crystal, space group, system, theory, remark, result, expt.
As35Te65 glass, -, -, r²SCAN+rVV10, -, density (d) 5.487 g/cm3; average atomic coordination 2.487; average nearest-neighbor bond length 2.691 angstrom; formation energy 0.118 eV per atom, -
Zn3Fe5, "Cmmm, No. 65", -, r2SCAN, -, interband ε2 at 0.5 eV 75; interband ε2 at 0.75 eV 43; interband ε2 at 1 eV 30; interband ε2 at 1.25 eV 26; interband ε2 at 1.5 eV 26; interband ε2 at 2 eV 19, -
Cu3Au-type Ni3Mn, -, -, MACE-MPA-0 (machine-learned potential), -, lowest q = 0 optical phonon frequency ν_opt (minus sign if imaginary) 192.2 cm-1, -
PdCrF6, P-1, at 300 K, r²SCAN+U, -, size of cubic forces relative to harmonic forces in per cent for classical thermal motion 19; percent 4-phonon contribution to τ⁻¹ of heat-carrying phonons 7; 100 × κC/(κP + κC) 4, -
hafnium digermanide, "Cmcm, No. 63", -, r2SCAN, -, dω_max/dP 3.8 cm-1/GPa; Grüneisen parameter of the highest-frequency mode 1.89; minimum of −∂ln ωi/∂ln V over modes with ωi ≥ 50 cm-1 1.24; volumetric elastic modulus 120 GPa, -
lithium cuprate, "Immm, No. 71", -, r2SCAN, -, maximum phonon wavenumber 688 cm-1; maximum ωLO(Γ) 668 cm-1; mean phonon frequency 393 cm-1; Debye characteristic temperature from the first moment of the phonon spectrum 753 K; maximum phonon gap 0 cm-1; vibrational energy at 0 K 73.0 meV per atom, -
MnPS3, P-31m, -, PBEsol+U, -, εs 9, -
Mo8NbTa2, "C2/m, No. 12", -, r2SCAN, -, D(EF) with spin-orbit interaction 0.48 per eV per atom, -
Pt3Pd5V4, "C2, No. 5", +4.5% equibiaxial strain in (001), r2SCAN, -, maximum first-shell bond length around vanadium 3.017 angstrom; εzz (z normal to the (001) plane) -4.943 %, -
scandium bismuthide, "P63/mmc, No. 194", -, HSE06, -, calculated Eg 0.0 eV, -
InIr2Y4Ge4, "C2/m, No. 12", 193Ir Mössbauer spectrum, r2SCAN, -, chemical isomer shift of Ir relative to iridium metal -0.45 mm/s, -
Au2Pt8Ni, "C2/m, No. 12", -, r2SCAN, -, Ni 3d PDOS at EF (states/eV/Ni atom) 0.65; Pt 5d PDOS at EF (states/eV/Pt atom) 1.05; Au 5d PDOS at EF (states/eV/Au atom) 0.26, -
uranium trioxide, "P212121, No. 19", -, HSE06, -, calculated Eg 3.8 eV, UO3 (phase not stated): band gap = 2.3 eV
CaCl2-type germanium dioxide, -, at 4.5 GPa, HSE06, -, average volume per atom 9 Å³ per atom, GeO2 (P42/mnm) at ambient pressure: volume = 9.26 Å³/atom (diffraction)
MoSnCa2O6, "P21/c, No. 14", -, r2SCAN, -, 2p-projected electron count per O site in the occupied bands 5.1; O 2p-band center vs. VBM (occupied states) -4.53 eV, -
ZrCuCsS3, "Cmcm, No. 63", "bands: hse06, direction: fastest, kelvin: 300, field: 100, length: 50, screening: 0.08", "ensemble Monte Carlo (on r²SCAN's valleys corrected by HSE06, with an input set by hand)", "with an input chosen by hand, with couplings borrowed from higher states, still rising where the simulation ends", electron peak velocity v_peak 0.86 10⁷ cm/s, -